| Formula | Space group | System | Theory | Remark | Result | measured |
|---|---|---|---|---|---|---|
| Ge₂In₅Sr₄ | P2/m | - | r2SCAN meta-GGA | - | energy above the hull (EAH) 116 meV/atom; atomisation energy per atom 2.97 eV atom⁻¹; electronic density of states at the Fermi level N(EF) 0.45 per eV per atom; Sommerfeld parameter γ from the bare DOS at EF 11.7 mJ/(mol K²); calculated density 5.26 g/cm3 | - |
| AsFe₂GdN | Cmcm | - | r2SCAN meta-GGA | - | energy above the hull (EAH) 1 meV/atom; atomisation energy per atom 4.99 eV atom⁻¹; electronic density of states at the Fermi level N(EF) 0.29 per eV per atom; Sommerfeld parameter γ from the bare DOS at EF 3.45 mJ/(mol K²); calculated density 8.31 g/cm3 | - |
| GaRhRuY₂ | Imm2 | - | r2SCAN meta-GGA | - | energy above the hull (EAH) 1 meV/atom; atomisation energy per atom 5.28 eV atom⁻¹; electronic density of states at the Fermi level N(EF) 0.53 per eV per atom; Sommerfeld parameter γ from the bare DOS at EF 6.25 mJ/(mol K²); calculated density 7.53 g/cm3 | - |
| As₂Cd₂Se₃Sr₄ | P3̄m1 | - | r2SCAN+rVV10, harmonic, at constant volume | - | harmonic heat capacity CV at 298 K (r2SCAN) 266 J/(mol K) | - |
| Lu2Ni3B6 | Cmmm | - | r2SCAN meta-GGA | - | energy above the hull (EAH) 0.0 meV/atom; atomisation energy per atom 6.06 eV atom⁻¹; electronic density of states at the Fermi level N(EF) 0.34 per eV per atom; Sommerfeld parameter γ from the bare DOS at EF 8.9 mJ/(mol K²); calculated density 8.87 g/cm3 | - |
| CrNi₆Pt | P4/mmm | - | PBEsol+DMFT | - | electronic specific-heat coefficient γ 56.128 mJ/(mol K²) | - |
| GaSc₄Te₃ | P2/c | - | r2SCAN meta-GGA | - | energy above the hull (EAH) 29 meV/atom; atomisation energy per atom 4.39 eV atom⁻¹; electronic density of states at the Fermi level N(EF) 0.37 per eV per atom; Sommerfeld parameter γ from the bare DOS at EF 6.96 mJ/(mol K²); calculated density 5.32 g/cm3; formation energy with SOC -1.163 eV atom⁻¹ | - |
| PdZn₁₅ | P6̄m2 | - | r2SCAN meta-GGA | - | energy above the hull (EAH) 1 meV/atom; atomisation energy per atom 1.74 eV atom⁻¹; electronic density of states at the Fermi level N(EF) 0.15 per eV per atom; Sommerfeld parameter γ from the bare DOS at EF 5.8 mJ/(mol K²); calculated density 8.08 g/cm3 | - |
| Ir₅Mo₂Rh | Amm2 | - | r2SCAN meta-GGA | - | energy above the hull (EAH) 0.0 meV/atom; atomisation energy per atom 6.89 eV atom⁻¹; electronic density of states at the Fermi level N(EF) 0.58 per eV per atom; Sommerfeld parameter γ from the bare DOS at EF 10.96 mJ/(mol K²); calculated density 18.21 g/cm3; formation energy with SOC -0.345 eV atom⁻¹ | - |
| amorphous gallium-germanium-tellurium (16 at.% Ga, 18 at.% Ge and 66 at.% Te) | - | - | r2SCAN+rVV10 | a learned potential made the glass | S_vib(300 K) 5.53 k_B per atom; ZPE 20.9 meV/atom | - |
| ordered Ba₀.₅Ca₀.₅Ta₀.₅Nb₀.₅O₃ | F4̄3m | uniaxial strain ∥ [001]: +3%, transverse dimensions constant | PBEsol+DMFT | - | electronic specific-heat coefficient γ 4.750 mJ/(mol K²) | - |
| V5Mn4Fe | P4/mmm | - | r2SCAN meta-GGA | - | energy above the hull (EAH) 6 meV/atom; atomisation energy per atom 4.29 eV atom⁻¹; electronic density of states at the Fermi level N(EF) 0.60 per eV per atom; Sommerfeld parameter γ from the bare DOS at EF 14.3 mJ/(mol K²); calculated density 6.64 g/cm3 | - |
| AgAu₂Te₄ | I4₁/a | - | r2SCAN+rVV10 | - | energy above the hull (EAH) 61 meV/atom; atomisation energy per atom 2.99 eV atom⁻¹; electronic density of states at the Fermi level N(EF) 0.41 per eV per atom; Sommerfeld parameter γ from the bare DOS at EF 6.72 mJ/(mol K²); calculated density 8.94 g/cm3; formation energy with SOC -0.019 eV atom⁻¹ | - |
| Mg₂N₆ScTa₃ | C2/m | - | r2SCAN meta-GGA | - | energy above the hull (EAH) 104 meV/atom; atomisation energy per atom 6.43 eV atom⁻¹; electronic density of states at the Fermi level N(EF) 0.30 per eV per atom; Sommerfeld parameter γ from the bare DOS at EF 8.5 mJ/(mol K²); calculated density 9.48 g/cm3; formation energy with SOC -1.423 eV atom⁻¹ | - |
| LaPdGa3Ge | I4mm | - | r2SCAN meta-GGA | - | energy above the hull (EAH) 51 meV/atom; atomisation energy per atom 4.04 eV atom⁻¹; electronic density of states at the Fermi level N(EF) 0.35 per eV per atom; Sommerfeld parameter γ from the bare DOS at EF 4.98 mJ/(mol K²); calculated density 7.23 g/cm3 | - |
| CuGe₂La₂Ni | P6̄m2 | - | PBEsol+DMFT | - | electronic specific-heat coefficient γ 6.342 mJ/(mol K²) | - |
| Ag₂Br₇Cs₃ | I4/mmm | - | r2SCAN+rVV10 | - | energy above the hull (EAH) 6 meV/atom; atomisation energy per atom 2.84 eV atom⁻¹; electronic density of states at the Fermi level N(EF) 0.19 per eV per atom; Sommerfeld parameter γ from the bare DOS at EF 5.3 mJ/(mol K²); calculated density 4.79 g/cm3 | - |
| CoGaPt | C2/m | - | PBEsol+DMFT | - | electronic specific-heat coefficient γ 23.517 mJ/(mol K²) | - |
| As₂O₇Zn₂ | C2/c | - | r2SCAN meta-GGA | - | CV,m at 50 K 40 J/(mol K); CV,m at 100 K 95 J/(mol K); CV,m at 200 K 165 J/(mol K); CV,m at 298 K 202 J/(mol K); CV,m at 600 K 249 J/(mol K); CV,m at 1000 K 264 J/(mol K) | - |
| RhNiP | F-43m | - | r2SCAN meta-GGA | - | lowest optical phonon frequency at Γ (imaginary shown as negative) 237.8 1/cm; isotropically averaged linear thermal expansion coefficient (TEC) at room temperature 9.037 10⁻⁶/K; Grüneisen parameter at room temperature 2.060; constant-pressure heat capacity at room temperature 68.85 J/(mol K); entropy at 298.15 K 79.23 J/(mol K) | - |
| Bi8Se9 | R-3m | - | r2SCAN+rVV10 | - | energy above the hull (EAH) 4 meV/atom; atomisation energy per atom 3.01 eV atom⁻¹; electronic density of states at the Fermi level N(EF) 0.04 per eV per atom; Sommerfeld parameter γ from the bare DOS at EF 1.7 mJ/(mol K²); calculated density 7.82 g/cm3; formation energy with SOC -0.302 eV atom⁻¹ | formation enthalpy = -500 kJ/mol, or -0.305 eV/atom (powder, 298 K, EMF of concentration cells) |
| AsCoPd | F4̄3m | - | PBEsol+DMFT | - | electronic specific-heat coefficient γ 9.690 mJ/(mol K²) | - |
| manganotapiolite (MnO₆Ta₂) | - | - | r2SCAN+U | - | CV,m at 50 K 27.9 J/(mol K); CV,m at 100 K 72.0 J/(mol K); CV,m at 200 K 137.7 J/(mol K); CV,m at 298 K 171.9 J/(mol K); CV,m at 600 K 207.9 J/(mol K); CV,m at 1000 K 217.8 J/(mol K) | - |
| FeV₈ | I4/mmm | - | r2SCAN meta-GGA | - | energy above the hull (EAH) 2 meV/atom; atomisation energy per atom 4.71 eV atom⁻¹; electronic density of states at the Fermi level N(EF) 1.09 per eV per atom; Sommerfeld parameter γ from the bare DOS at EF 23.04 mJ/(mol K²); calculated density 6.61 g/cm3 | - |
| CrN | P6̄m2 | - | DFT (PBEsol) | - | lowest optical phonon frequency at Γ (imaginary shown as negative) 597.5 1/cm; isotropically averaged linear thermal expansion coefficient (TEC) at room temperature 5.646 10⁻⁶/K; basal-plane linear expansion coefficient α⊥ at room temperature 6.152 10⁻⁶/K; linear thermal expansion coefficient parallel to the c axis at room temperature 4.633 10⁻⁶/K; Grüneisen parameter at room temperature 1.782; constant-pressure heat capacity at room temperature 35.08 J/(mol K) | CrN (Fm-3m): linear thermal expansion coefficient = 9.4 10⁻⁶/K (film, industrial PVD coating), linear thermal expansion coefficient = 9.4 10⁻⁶/K (film, arc evaporation PVD coating), heat capacity = 11 cal/(mol K) (298 K) |
| amorphous Zn₁₆.₃Sn₁₂.₆Al₇.₇Ga₄.₁O₅₉.₃ | - | - | r2SCAN+rVV10 | a learned potential made the glass | S_vib(300 K) 2.36 k_B per atom; ZPE 69.6 meV/atom | - |
| ordered In₀.₂Ga₀.₄Al₀.₄P | Imm2 | - | DFT (PBEsol) | - | lowest optical phonon frequency at Γ (imaginary shown as negative) 66.40 1/cm; mean electronic dielectric constant ε∞ 9.760; isotropically averaged linear thermal expansion coefficient (TEC) at room temperature 3.590 10⁻⁶/K; Grüneisen parameter at room temperature 0.518; constant-pressure heat capacity at room temperature 43.10 J/(mol K); entropy at 298.15 K 51.68 J/(mol K) | - |
| Cu₂Ge₄O₁₃Sc₂ | P2₁/m | - | r2SCAN meta-GGA | - | phonon entropy at 50 K 27 J/(mol K); phonon entropy at 100 K 99 J/(mol K); phonon entropy at 200 K 256 J/(mol K); phonon entropy at 298 K 393 J/(mol K); phonon entropy at 600 K 697 J/(mol K); phonon entropy at 1000 K 947 J/(mol K) | - |
| BaCaSi | Pnma | - | PET-OMAD-S (machine-learned potential) | - | lowest optical phonon frequency at Γ (imaginary shown as negative) 52.92 1/cm; isotropically averaged linear thermal expansion coefficient (TEC) at room temperature 16.17 10⁻⁶/K; Grüneisen parameter at room temperature 1.215; constant-pressure heat capacity at room temperature 73.17 J/(mol K); entropy at 298.15 K 119.04 J/(mol K) | - |
| FeGa₃ | P4₂/mnm | - | r2SCAN meta-GGA | - | CV,m at 50 K 24.8 J/(mol K); CV,m at 100 K 58.0 J/(mol K); CV,m at 200 K 84.4 J/(mol K); CV,m at 298 K 92.4 J/(mol K); CV,m at 600 K 97.6 J/(mol K); CV,m at 1000 K 99.2 J/(mol K) | - |
| orthorhombic CdP₂ | - | - | r2SCAN meta-GGA | - | phonon entropy at 50 K 11.7 J/(mol K); phonon entropy at 100 K 30.9 J/(mol K); phonon entropy at 200 K 63.9 J/(mol K); phonon entropy at 298 K 88.5 J/(mol K); phonon entropy at 600 K 137.1 J/(mol K); phonon entropy at 1000 K 174.6 J/(mol K) | - |
| Cr₂IrNi | Pmm2 | - | r2SCAN meta-GGA | - | energy above the hull (EAH) 39 meV/atom; atomisation energy per atom 4.77 eV atom⁻¹; electronic density of states at the Fermi level N(EF) 0.96 per eV per atom; Sommerfeld parameter γ from the bare DOS at EF 9.08 mJ/(mol K²); calculated density 11.47 g/cm3; formation energy with SOC -0.087 eV atom⁻¹ | - |